Simulation summary

Within r2SCAN, the 119Sn Mössbauer spectrum of Au6Mg2Sn in #12 is found to have a Sn IS vs. CaSnO3 or SnO2 of 2.01 mm/s, a ΔE_Q(Sn) of -0.55 mm/s, a zz component of the Sn electric-field-gradient tensor in its principal axis system of 6.17 ×10²¹ V/m² and an asymmetry parameter η of the Sn EFG tensor of 0.65. IrNiPdTa in #119 was studied in PBEsol, where its B_0 equals 274 GPa. Within r2SCAN+rVV10, a film of cubic ZrMo2(111) on cubic LaRh2(111) is found to have a work of interfacial separation of 4.73 J/m², a d_min (film–substrate) of 2.67 angstrom and a Φ(ZrMo2) − Φ(LaRh2) of -0.0771 eV. Within HSE06, PdSe in P42/mbc is found to have a theoretical band-gap energy of 0.92 eV. In experiments on PdSe (B34, P42/m), the band gap is 0.2 eV (polycrystal, thermal gap, n-type). Ca2HfSb4Y in #10 was studied in r2SCAN+rVV10, where its real part of the dielectric function at 633 nm equals 1.2 and its imaginary part of the dielectric constant at a wavelength of 633 nm equals 11. Within r2SCAN+rVV10, Rb5P4 in C2/m is found to have a net magnetic moment μ of 0.00 Bohr magnetons per atom. Within DD-RSH-CAM, O vacancy in Lu3AlO6 in Cmc21 (site 8b at 0.16 0.02 0.27) (remark: further charges may be stable) is found to have an ε(2+/1+) − E_v of 4.35 eV, an E_c − ε(2+/1+) of 2.90 eV, an ε(1+/0) − E_v of 5.26 eV and a donor ionization energy (1+/0) of 1.99 eV. Within r2SCAN, CsF5 in #194 is found to have an effective electron mass in the c direction of 1.5 mₑ. Within r2SCAN, from the elastic constants, RuSi4P4 in P1 is found to have a compressional wave speed in the polycrystal of 8.33 km s⁻¹, a transverse elastic wave velocity v_t of the polycrystalline material of 5.10 km s⁻¹ and an elastic Debye temperature of 648 K. Within r2SCAN, BiNa3O4 in #13 is found to have a highest polar LO phonon frequency of 592 cm⁻¹. amorphous Si18As12Te70 was studied in a learned potential, where its ρ_mass equals 4.867 g cm⁻³, its number density equals 28.354 atoms/nm³ and its mean coordination number ⟨r⟩ equals 2.569. Within PET-MAD-S 1.6 (machine-learned potential), NTi6 in #162 is found to have a lowest ω_opt(Γ) (< 0 if imaginary) of 152.1 cm⁻¹. Within r2SCAN with spin–orbit coupling, electrons in GeNb2O6 in #9 is found to have a S (600 K, doping 1e+18 cm⁻³) of -767 μV/K, a S (600 K, doping 1e+19 cm⁻³) of -569 μV/K, a S (600 K, doping 1e+20 cm⁻³) of -370 μV/K and a S (600 K, doping 1e+21 cm⁻³) of -171 μV/K. CaGe4O9 in #5 (at 300 K) was studied in r2SCAN, where its median mean free path of heat carriers equals 24 nm, its κ-weighted median phonon speed equals 3.2 km s⁻¹ and its median τ of heat-carrying phonons equals 7.4 ps. Within r2SCAN, Al3RuZr in #221 is found to have a bare intraband plasma frequency ħω_p of 2.45 eV, a first (lowest) plasmon energy of 17.81 eV, a fraction of incident sunlight absorbed by an opaque specimen of 46 %, a visible light transmittance of a 10 nm film of 26 % and an interband ε_2 averaged over 800–2500 nm of 34. A self-trapped hole in AgFO3S in #4 was studied in r2SCAN, where its polaron binding energy equals 1.04 eV, its energy level above the valence band maximum equals 2.35 eV and its distortion energy E_dist equals 1.31 eV. zinc-blende CdS was studied in vdW-DF3-opt2, where its volume equals 25.2 Å^3/atom. In experiments on it, the volume is 24.81 Å³/atom (diffraction). a film of tetragonal Ba4Sb2O(001) on orthorhombic InGaN2(010) [wurtzite (10-10)] was studied in r2SCAN+rVV10, where its work of interfacial separation equals 1.81 J/m², its d_min (film–substrate) equals 2.50 angstrom and its interface dipole equals -1.32 eV. AuNaO14S4(0 0 1) surface in #14 (outermost layer O, subsurface O, S, O, O and O, from the bulk band edges) was studied in HSE06, where its conduction band minimum below the vacuum level equals 6.57 eV. Co2NiPt3 in #65 was studied in r2SCAN with spin–orbit coupling, where its magnetization due to electron spin equals 0.91 T. Within r2SCAN+rVV10, Te2V3 in #139 is found to have a theoretical band-gap energy of 0.00 eV. Cl3NW in #2 was studied in r2SCAN+rVV10, where its average volume of tungsten atoms by Bader partitioning equals 11.2 Å^3, its average volume of nitrogen atoms by Bader partitioning equals 15.2 Å^3 and its average volume of chlorine atoms by Bader partitioning equals 30.1 Å^3. CsCl-type PbTe was studied in r2SCAN+rVV10, where its perceptual lightness L* equals 83, its a* equals -2, its b* value equals 1 and its chroma C* equals 2. Within r2SCAN, S2TlYb in #166 is found to have a shear modulus G of 27.2 GPa, an elastic modulus of 68.8 GPa, a Poisson's ratio of 0.26, a mass per unit volume of 7.24 g cm⁻³, an inverse volume compressibility of 48.5 GPa and a universal anisotropy index A^U of 0.51.